YZn0.5Mg0.5 (Pm-3m, #221), substitutionally disordered alloy by r²SCAN -> mixing energy 19.2 meV/atom, interaction parameter 0.153 eV per shared site, density 4.44 g/cm³, volume above Vegard's law -0.5 %
monoclinic CuS2O5 (C2/c, #15) by r²SCAN+rVV10 -> shear modulus 9.6 GPa, Young's modulus 25.2 GPa, Poisson ratio 0.32, density 3.20 g/cm³, hydrostatic bulk modulus 21.0 GPa, universal anisotropy index 3.4
triclinic C4H12F3FeN2O4S (P-1, #2) by r²SCAN+rVV10 -> field gradient Vzz (S) 3.26 ×10²¹ V/m², field gradient's asymmetry (S) 0.95, quadrupole coupling size (S) 5.47 MHz, highest NQR line (S) 3.12 MHz
tetragonal PtTaTi2 (P4_2/mmc, #131) by r²SCAN -> states at Fermi level with spin-orbit coupling 0.68 per eV per atom, cohesive energy with spin-orbit coupling 6.15 eV/atom
rhombohedral PtCdSr3O6 (R-3c, #167) by r²SCAN -> rms displacement along one axis at 298 K (Sr) 0.077 Å, rms displacement along one axis at 298 K (Cd) 0.080 Å, rms displacement along one axis at 298 K (Pt) 0.055 Å, rms displacement along one axis at 298 K (O) 0.083 Å
ZrGe–SiGe(001) interface by r²SCAN with HSE06 band edges -> electron barrier 0.739 eV, hole barrier 0.295 eV
SrLaMgTaO6 (Pc), O vacancy, site 2a at 0.0 0.48 0.79 by r²SCAN with HSE06 band edges -> transition level above valence band (-1/-2) 5.76 eV
monoclinic Ti2Cs6O7 (P2_1/c, #14) by r²SCAN -> mean Bader charge (Cs) 0.83 e, mean Bader charge (Ti) 2.15 e, mean Bader charge (O) -1.32 e
monoclinic TlK3Cs2F6 (C2/m, #12) by r²SCAN + spin-orbit coupling -> r2SCAN gap with the coupling 4.31 eV
KNdS2(0001)/SbI3(0001) by r²SCAN+rVV10 -> work of separation 0.206 J/m², shortest distance across 3.61 Å, interface dipole -1.30 eV
GaPSe4 (C2221) by r²SCAN + spin-orbit coupling -> valence spin splitting 0.00 meV, valence spin splitting coefficient α 0.15 eV Å, conduction spin splitting 29 meV
monoclinic Al2SrSi2O8 (C2/c, #15) by r²SCAN shifted to the HSE06 gap -> refractive index at 589 nm (at 35° from a) 1.56, refractive index at 589 nm (along b) 1.57, refractive index at 589 nm (at 25° from c) 1.58 [observed: refractive index = 1.5741 (at 589 nm, least principal value, immersion)]
trigonal ordered In0.25Al0.75As (P3m1, #156), (11-20) facet, 10.2 Å thick film by N12-SX -> computed band gap 1.99 eV
Y3AlC (Pm-3m), electrons by r²SCAN + spin-orbit coupling (remark: The undoped crystal's own electrons and holes change the coefficient by 10 μV/K or more up to 10²⁰ per cm³ at 300 K, up to 10²⁰ at 600 K and up to 10²¹ at 900 K, and the second set's often at heavier doping and lower temperature too. Those values hang on the overlap, and on giving electrons and holes the same relaxation time. r2SCAN can close a real gap. HSE06 gives these bands no gap) -> highest power factor over relaxation time (300 K) 4.6 ×10¹⁰ W/(m K² s), highest power factor over relaxation time (600 K) 16 ×10¹⁰ W/(m K² s), highest power factor over relaxation time (900 K) 27 ×10¹⁰ W/(m K² s)
orthorhombic Ga3CuSr4 (Pmm2, #25) by r²SCAN -> states at the Fermi level 0.75 per eV per atom
tetragonal Sn2In2Pd (I4_1/amd, #141) by r²SCAN -> density 7.74 g/cm³